DFT results

Ca3Gd9Al13Si7O44N4 (space group C2) by PBEsol ΔSCF, scaled to measurement -> lowest Ce³⁺ 4f–5d absorption energy 2.33 eV, Ce³⁺ 5d → 4f emission band position 1.93 eV